We ran r²SCAN+rVV10 on triclinic C$_8$H$_{11}$NO$_3$S$_2$ in P$\bar{1}$, No. 2 and found that its calculated min. direct gap is 2.95 eV.

When trigonal Ca$_2$NiMnO$_6$ in P312, No. 149 is calculated with HSE06, the calculated min. direct gap is 3.24 eV.

We ran r²SCAN+U on RbBaMoF6 in P-31c and found that its calculated min. direct gap is 4.07 eV.

We ran HSE06 on trigonal K$_3$UNb$_2$O$_9$ in P$\bar{3}$m1, No. 164 and found that its calculated min. direct gap is 2.90 eV.

We ran HSE06 on monoclinic C$_3$H$_5$N$_7$O$_5$ in P2$_1$, No. 4 and found that its calculated min. direct gap is 4.67 eV and its calculated E$_g$^SOC is 4.64 eV.

We ran HSE06 on orthorhombic Ba$_4$InIrO$_8$ in Cmmm, No. 65 and found that its calculated min. direct gap is 1.67 eV.

We ran HSE06 on monoclinic AgMnInTe$_3$ in Cm, No. 8 and found that its calculated min. direct gap is 1.36 eV and its calculated E$_g$^SOC is 1.29 eV.

When tetragonal MgAl$_2$Se$_4$ in I$\bar{4}$, No. 82 is calculated with HSE06, the calculated min. direct gap is 3.78 eV, the calculated E$_g$^SOC is 3.65 eV and the calculated direct gap E$_g$,dir with spin-orbit coupling included is 3.65 eV.

We ran HSE06 on orthorhombic magnesium formate dihydrate in Pbca, No. 61 and found that its calculated min. direct gap is 6.93 eV and its calculated E$_g$^SOC is 6.93 eV.

We ran HSE06 on triclinic C$_2$H$_6$Cl$_3$O$_2$Ta in P$\bar{1}$, No. 2 and found that its calculated min. direct gap is 4.49 eV, its calculated E$_g$^SOC is 4.40 eV and its calculated direct gap E$_g$,dir with spin-orbit coupling included is 4.46 eV.

We ran HSE06 on orthorhombic Ba$_5$In$_2$Sb$_6$ in Pbam, No. 55 and found that its calculated min. direct gap is 0.45 eV, its calculated E$_g$^SOC is 0.37 eV and its calculated direct gap E$_g$,dir with spin-orbit coupling included is 0.37 eV.

When monoclinic C$_{17}$H$_{16}$HgO$_2$S$_2$ in P2$_1$, No. 4 is calculated with r²SCAN+rVV10, the calculated min. direct gap is 2.30 eV and the calculated E$_g$^SOC is 2.27 eV.

When Ca2BiHfO6 in R3, rhombohedral is calculated with r2SCAN, the calculated min. direct gap is 0.49 eV and the calculated E$_g$^SOC is 0.36 eV.

We ran HSE06 on orthorhombic Tl$_2$SrSiO$_4$ in Pmn2$_1$, No. 31 and found that its calculated min. direct gap is 1.90 eV, its calculated E$_g$^SOC is 1.64 eV and its calculated direct gap E$_g$,dir with spin-orbit coupling included is 1.84 eV.

Measurements on AgCl (Fm-3m) find a smallest direct gap of 5.1 eV (roughly, at an unstated temperature, from the absorption edge). We ran r²SCAN0 on chlorargyrite (silver(I) chloride) (on the r2SCAN structure) and found that its calculated min. direct gap is 5.63 eV.

When K5Na2LiSi8 in Pbca is calculated with HSE06, the calculated min. direct gap is 2.23 eV.